DFT results

Task: estimate the HSE06 result for monoclinic Sn2OF2 [C2/m] (-0.8% isotropic strain within the (100) plane) (remark: doubtful: the cell may not be fully relaxed).
Answer: calculated Eg (direct) 3.396 eV

Task: estimate the PBEsol result for a (10-10) film of ZrN (about 11 Å thick, with P for the outermost N).
Answer: WF 4.88 eV

Q: What does r2SCAN+rVV10 give for rutile TaO2 [P42/mnm]?
A: The formation energy per atom is -2.85 eV/atom.

Task: estimate the MACE-MPA-0 (machine-learned potential) result for Hf2TaNbC4 [P4/mmm].
Answer: modulus of rigidity (Hill average) 212.9 GPa, Hill Young's modulus EH 520.8 GPa, elastic constant C11 598.4 GPa, elastic constant C12 212.0 GPa, elastic constant C13 138.0 GPa and elastic constant C33 646.9 GPa

Task: estimate the HSE06 result for rhombohedral KC4N3 [R3m].
Answer: calculated minimum direct band gap 3.43 eV

Q: What does r²SCAN give for rhombohedral Li4IrH3 [R-3m]?
A: The volume per atom is 8.9 Å^3/atom.

Q: What does LDA give for MAX-phase Ti2CGe (under an applied pressure of 6 GPa)?
A: The calculated bandgap energy is 0.00 eV.
As measured, Ti2CGe (P63/mmc) at ambient pressure has a band gap of 0 eV (a metal, no gap).

Task: estimate the PET-OMAD-S (machine-learned potential) result for RbLuTe2 [R-3m].
Answer: formation energy per atom -1.16 eV/atom

Q: What does r2SCAN+rVV10 give for rhombohedral Cs2AgAlF6 [R-3m]?
A: The magnetic moment per atom is 0.00 μ_B/atom.

Q: What does r²SCAN give for CsRbPtP2 [Cmcm]?
A: The formation energy per atom is -0.66 eV/atom.

Q: What does r²SCAN give for AlB2-type YB2 [P6/mmm]?
A: The mean density of states in a window of roughly ±0.2 eV centred on EF is 0.288 states/eV per atom, the average vF is 6.475 10⁵ m/s, the Drude ħω_p (rms average over x, y and z) is 5.211 eV, the free-carrier plasma energy in the ab plane is 5.405 eV, the free-carrier plasma energy in the c direction is 4.800 eV and the bulk resistivity × MFP, directional mean is 12.24 10⁻¹⁶ Ω m².

Q: What does r²SCAN give for cubic Sc5Mg3Pd2Cd2 [F-43m]?
A: The formation energy per atom is -0.43 eV/atom.

Q: What does r2SCAN+rVV10 give for rhombohedral SnSb2Te [R-3m] (spin-restricted)?
A: The density ρ is 6.79 g/cm3, the E_coh is 2.94 eV/atom and the N(EF) is 0.214 per eV per atom.

Q: What does PBEsol give for antifluorite Li2Se [Fm-3m]?
A: The volume per atom is 17.5 Å^3/atom.
Experimentally, Li2Se (Fm-3m) has a volume of 18.05 Å³/atom (diffraction).

Q: What does r²SCAN give for monoclinic NaBePO4 [P2_1/c]?
A: The high-frequency dielectric constant is 2.36.

Task: estimate the r2SCAN+rVV10 result for tetragonal LaCoSi [P4/nmm].
Answer: density ρ 6.35 g/cm3, decomposition energy ΔEd (compound minus competing phases) -67 meV per atom, E_coh 5.32 eV/atom and N(EF) 0.29 per eV per atom